DFT results

With r²SCAN, harmonic, we obtain for Sc3ZnAl7Ge [Pmmm] a high-to-low edge ratio of the lowest-lying vibrational band gap at the r2SCAN level (1 if no gap opens) of 1, a r2SCAN zero-point vibrational energy of 42.1 meV atom⁻¹ and a S_vib(298 K, r2SCAN) of 307 J/(mol K).
With r²SCAN, harmonic, we obtain for Zr5Si3N [P6_3/mcm] a high-to-low edge ratio of the lowest-lying vibrational band gap at the r2SCAN level (1 if no gap opens) of 1.04, a r2SCAN zero-point vibrational energy of 45.6 meV atom⁻¹ and a S_vib(298 K, r2SCAN) of 225.9 J/(mol K).
Calculations on copper metavanadate (CuV2O6) [P-1] with harmonic phonons (r²SCAN+rVV10, with PBEsol+U's Born charges) yield a high-to-low edge ratio of the lowest-lying vibrational band gap at the r2SCAN level (1 if no gap opens) of 1, a r2SCAN zero-point vibrational energy of 75.4 meV atom⁻¹, a S_vib(298 K, r2SCAN) of 159.3 J/(mol K) and a molar heat capacity at constant volume at 298 K (harmonic, r²SCAN) of 162.0 J/(mol K). As measured, CuV2O6 (P-1) has a heat capacity of 175.1 J/(mol K) (powder, 320 K, DSC).
With r²SCAN, harmonic, we obtain for barium yttrium tantalate (Ba2YTaO6) [I4/m] a high-to-low edge ratio of the lowest-lying vibrational band gap at the r2SCAN level (1 if no gap opens) of 1.21, a r2SCAN zero-point vibrational energy of 52.1 meV atom⁻¹ and a S_vib(298 K, r2SCAN) of 262 J/(mol K).
With r²SCAN, harmonic, we obtain for Li21Pd16H21 [Pmmm] a high-to-low edge ratio of the lowest-lying vibrational band gap at the r2SCAN level (1 if no gap opens) of 1.21, a r2SCAN zero-point vibrational energy of 92.8 meV atom⁻¹ and a S_vib(298 K, r2SCAN) of 1073 J/(mol K).
With r²SCAN, harmonic, we obtain for Ca2Ti3O8 [C2/m] a high-to-low edge ratio of the lowest-lying vibrational band gap at the r2SCAN level (1 if no gap opens) of 1, a r2SCAN zero-point vibrational energy of 69.1 meV atom⁻¹ and a S_vib(298 K, r2SCAN) of 230 J/(mol K).
Calculations on sulfur (S) [P4/n] with r²SCAN+rVV10, harmonic yield a high-to-low edge ratio of the lowest-lying vibrational band gap at the r2SCAN level (1 if no gap opens) of 1.4, a r2SCAN zero-point vibrational energy of 44.2 meV atom⁻¹ and a S_vib(298 K, r2SCAN) of 31.0 J/(mol K). When S (orthorhombic, Fddd) is measured, the standard entropy is 7.62 cal/(mol K).
Calculations on BeB2O4 [R-3] with r²SCAN, harmonic yield a high-to-low edge ratio of the lowest-lying vibrational band gap at the r2SCAN level (1 if no gap opens) of 1.01, a r2SCAN zero-point vibrational energy of 131.0 meV atom⁻¹ and a S_vib(298 K, r2SCAN) of 44.8 J/(mol K).
With r²SCAN, harmonic, we obtain for WRh2Zn [P4/mmm] a high-to-low edge ratio of the lowest-lying vibrational band gap at the r2SCAN level (1 if no gap opens) of 1, a r2SCAN zero-point vibrational energy of 31.1 meV atom⁻¹ and a S_vib(298 K, r2SCAN) of 129.6 J/(mol K).
Calculations on NaAuIn2 [Cmcm] with r²SCAN, harmonic yield a high-to-low edge ratio of the lowest-lying vibrational band gap at the r2SCAN level (1 if no gap opens) of 1.11, a r2SCAN zero-point vibrational energy of 19.4 meV atom⁻¹ and a S_vib(298 K, r2SCAN) of 179.2 J/(mol K).
Calculations on NaBeN [Cmce] with r²SCAN, harmonic yield a high-to-low edge ratio of the lowest-lying vibrational band gap at the r2SCAN level (1 if no gap opens) of 1.02, a r2SCAN zero-point vibrational energy of 85.7 meV atom⁻¹ and a S_vib(298 K, r2SCAN) of 48.3 J/(mol K).
Calculations on NaCuGe [I4/mmm] with r²SCAN, harmonic yield a high-to-low edge ratio of the lowest-lying vibrational band gap at the r2SCAN level (1 if no gap opens) of 1, a r2SCAN zero-point vibrational energy of 26.9 meV atom⁻¹ and a S_vib(298 K, r2SCAN) of 111.3 J/(mol K).